Computed values

At the r2SCAN level, NbNi₉Sn₂ [P4/mmm] shows a V/N of 12.4 Å³/atom.

At the PBEsol level, HfAuIn [F4̄3m] shows a V/N of 21.7 Å³/atom.

According to r2SCAN+U+rVV10, RbCoAsCl₆ [C2] has a V/N of 28.5 Å³/atom.

According to r2SCAN+rVV10, C3H9Cl2N5 [P-1] has a V/N of 10.3 Å³/atom. As measured, it has a volume of 10.61 Å³/atom (293 K, diffraction).